{"formula": "YMg2Pt2", "sg": "I4/mmm", "xc": "r2SCAN", "V_zz at the Y nucleus [×10²¹ V/m²]": 6.85, "EFG asymmetry parameter η at the Y site": 0.00, "V_zz at the Mg nucleus [×10²¹ V/m²]": -0.35, "EFG asymmetry parameter η at the Mg site": 0.00, "magnitude of C_Q(Mg) [MHz]": 1.70, "highest ν_NQR(Mg) [MHz]": 0.509}
{"formula": "Cu(PF6)F", "sg": "Imma", "xc": "HSE06", "theoretical E_g [eV]": 5.08}
{"formula": "TixLu1−xB2 (x = 0.25)", "sg": "P6/mmm", "case": "configurationally random alloy", "xc": "r2SCAN", "mixing energy [meV atom⁻¹]": 45.3, "mixing enthalpy interaction parameter [eV per shared site]": 0.725, "ρ_calc [g/cm3]": 8.73, "relative excess volume V^E/V_Vegard [%]": 0.2}
{"formula": "Ba8Pd2Pt3", "sg": "C2/m", "xc": "r2SCAN", "mean atoms-in-molecules (AIM) charge on Ba [e]": 1.03, "mean atoms-in-molecules (AIM) charge on Pd [e]": -1.58, "mean atoms-in-molecules (AIM) charge on Pt [e]": -1.71}
{"formula": "SrIr4Sn6", "sg": "I-42m", "xc": "r2SCAN", "rigidity modulus [GPa]": 60.5, "E [GPa]": 157, "Poisson coefficient": 0.30, "ρ_calc [g/cm3]": 10.8, "inverse volume compressibility [GPa]": 128, "universal anisotropy index A^U": 1.1}
{"formula": "film of cubic zirconium nitride (100) on cubic boron phosphide (100)", "xc": "r2SCAN+rVV10", "shortest interfacial contact distance [angstrom]": 1.54, "interface dipole barrier [eV]": -2.57}
{"formula": "WMo2MnB4", "sg": "Amm2", "xc": "r2SCAN", "V_zz at the Mn nucleus [×10²¹ V/m²]": 0.61, "EFG asymmetry parameter η at the Mn site": 0.47, "magnitude of C_Q(Mn) [MHz]": 4.87, "highest ν_NQR(Mn) [MHz]": 1.41}
{"formula": "Sm2InGe2", "sg": "P4/mbm", "xc": "r2SCAN", "small-sphere absorption in water over the 400–700 nm range [μm²/μm³]": 12, "small-sphere absorption in water over the 700–1350 nm range [μm²/μm³]": 4.3}
{"formula": "Mg2Pd9As", "sg": "P4/mmm", "xc": "r2SCAN", "unscreened Drude plasma frequency ħω_p [eV]": 4.07, "negative of the ratio of the real to the imaginary part of the permittivity at 633 nm": 0.26, "fraction of incident sunlight absorbed by an opaque specimen [%]": 35, "daylight transmission at 10 nm thickness [%]": 19, "hyperbolic bandwidth [eV]": 0.00, "mean imaginary part of the interband dielectric function from 800 to 2500 nm": 45}
{"formula": "amorphous Si95Mg5 oxide", "xc": "r2SCAN+rVV10", "remark": "a learned potential made the glass; this method failed its lab check; its conductivities tend to be low", "100 K thermal conductivity by the Allen-Feldman (AF) method [W/(m K)]": 0.481, "150 K thermal conductivity by the Allen-Feldman (AF) method [W/(m K)]": 0.669, "200 K thermal conductivity by the Allen-Feldman (AF) method [W/(m K)]": 0.799, "250 K thermal conductivity by the Allen-Feldman (AF) method [W/(m K)]": 0.894, "400 K thermal conductivity by the Allen-Feldman (AF) method [W/(m K)]": 1.06, "500 K thermal conductivity by the Allen-Feldman (AF) method [W/(m K)]": 1.12}
{"formula": "Mn3Si", "sg": "Pmmn", "xc": "r2SCAN", "saturation magnetisation μ_0M_s [T]": 0.48, "electron spin polarisation at ε_F [%]": 5}
{"formula": "Ti2MnIr2AuGa2", "sg": "Pmm2", "xc": "r2SCAN", "d(log moment)/d(log volume)": 2.17, "inverse volume compressibility [GPa]": 152}
{"formula": "Sm3Au3Bi4", "sg": "I-43d", "case": "Sn-for-Bi substitution (Sn_Bi), Δμ at the growth limit of lowest defect ΔH_f", "xc": "r2SCAN+rVV10 with HSE06 band edges", "formation energy (charge 0, Fermi level at VBM) [eV]": 0.51, "formation energy (charge -1, Fermi level at VBM) [eV]": 0.59}
{"formula": "I-42d AgInS2(101) on I-42d ZnSiAs2(101), fit 2", "xc": "r2SCAN+rVV10", "work of separation per unit interface area [J/m^2]": 0.85, "shortest interfacial contact distance [angstrom]": 2.31, "interface dipole potential step [eV]": 0.72}
{"formula": "Li2Nb2Se3S", "sg": "P3m1", "xc": "PBEsol", "heat of formation [eV atom⁻¹]": -1.20}
{"formula": "Hf3ZrBi2P2", "sg": "P3m1", "xc": "r2SCAN", "d_NN(Hf–P) [angstrom]": 2.57, "d_NN(Zr–P) [angstrom]": 2.60, "d_NN(Hf–Bi) [angstrom]": 3.00}
{"formula": "TiP2O7", "sg": "P21/c", "xc": "r2SCAN", "V_zz at the Ti nucleus [×10²¹ V/m²]": 1.11, "EFG asymmetry parameter η at the Ti site": 0.23, "magnitude of C_Q(Ti) [MHz]": 6.62, "highest ν_NQR(Ti) [MHz]": 1.41}
{"formula": "a-Sb–Te–Se (40 at.% Sb, 8 at.% Te and 52 at.% Se)", "xc": "r2SCAN+rVV10", "remark": "a learned potential made the glass; this method failed its lab check; its conductivities tend to be low", "600 K thermal conductivity by the Allen-Feldman (AF) method [W/(m K)]": 0.181}
{"formula": "EuZn", "sg": "Pm-3m", "xc": "PBEsol", "ħω_p for each spin channel [eV]": 2.5, "N(E_F) per spin [per eV per atom]": 0.45, "electron–phonon coupling constant λ for each spin channel": 0.23, "transport electron-phonon coupling constant for each spin channel": 0.26}
{"formula": "Nb4AuC2Se", "sg": "P-6m2", "xc": "r2SCAN", "imaginary part of the interband dielectric function at 3 eV": 16, "imaginary part of the interband dielectric function at 5 eV": 11}
{"formula": "δ-NbNi3", "case": "-2% uniaxial strain parallel to [010]", "lab value": "unstrained NbNi3 (Pmmn): volume 12.32 Å³/atom (diffraction)", "xc": "PET-OMAD-S (machine-learned potential)", "V/N [Å3/atom]": 11.8}
{"formula": "CaSbF5", "sg": "Cc", "xc": "r2SCAN", "n for E ∥ (θ = 53° from z, φ = 180° from x)": 1.494, "index of refraction for b-polarized light": 1.544, "n for E ∥ (θ = 37° from z, φ = 0° from x)": 1.554}
{"formula": "NbPd3 contact to diamond(110)", "xc": "r2SCAN with HSE06 band edges", "remark": "this method failed its lab check", "Schottky barrier Φ_n [eV]": 4.29, "Schottky barrier Φ_p [eV]": 1.00}
{"formula": "Mn2As", "sg": "P4/nmm", "xc": "PBEsol", "bulk resistivity at room temperature [micro-ohm cm]": 170.0}
{"formula": "HfTi2Ni3PdAs4", "sg": "Pm", "xc": "r2SCAN", "unscreened plasma frequency [eV]": 0.97, "RMS Fermi velocity [×10⁵ m/s]": 1.89, "ρ·λ [×10⁻¹⁶ Ω m²]": 109, "plasma frequency along the direction where it is lowest [eV]": 0.73, "largest principal value of ω_p [eV]": 1.15, "resistivity–mean free path product along the best axis [×10⁻¹⁶ Ω m²]": 82.1}
{"formula": "NiCo2Ti3(PO4)6", "sg": "R3", "xc": "r2SCAN+U", "fully spin-polarised energy range at the top of the valence band [eV]": 0.11, "opposite-spin conduction band edge above the CBM [eV]": 0.00}
{"formula": "NiFe3O6", "sg": "Cmmm", "xc": "PBEsol+SOC", "remark": "not the ground state", "N(E) within ~0.2 eV of E_F [states/eV per atom]": 1.037, "maximum local spin moment [μB]": 2.363, "magnitude of the largest atomic orbital magnetic moment [μB]": 0.184}
{"formula": "Nb2Co3Ge", "sg": "P63/mmc", "case": "(10-11) surface", "xc": "r2SCAN", "surface energy γ [J/m^2]": 2.55}
{"formula": "CuPd(110)–Pb-ended lead titanate (100) (tetragonal perovskite type) interface", "xc": "r2SCAN+rVV10 with HSE06 band edges", "Schottky barrier Φ_n [eV]": 1.55}
{"formula": "ordered ZnSe0.5Te0.5", "sg": "R3m", "case": "under biaxial strain of +3% in the (0001) plane", "lab value": "unstrained ZnSe0.5Te0.5 (alloy, F-43m): band gap 2.12 eV", "xc": "r2SCAN0", "theoretical E_g [eV]": 2.43}
{"formula": "Gd3MgAlS7", "sg": "P63", "xc": "r2SCAN and HSE06", "wavenumber ν̃ of the most intense IR line [1/cm]": 251, "highest infrared intensity among the vibrational modes [km/mol]": 999, "summed IR intensity ΣI_IR [km/mol]": 6045, "highest infrared-active longitudinal optical mode frequency [1/cm]": 496}
{"formula": "Nb4Cu3", "sg": "P6/mmm", "xc": "phonons alone in r2SCAN, at 300 K", "electron MFP at room temperature (r²SCAN, incl. SOC correction if any) [nm]": 3.0, "phonon contribution to the electrical resistivity at room temperature at the r2SCAN level, with any spin-orbit coupling (SOC) correction included [micro-ohm cm]": 44.19}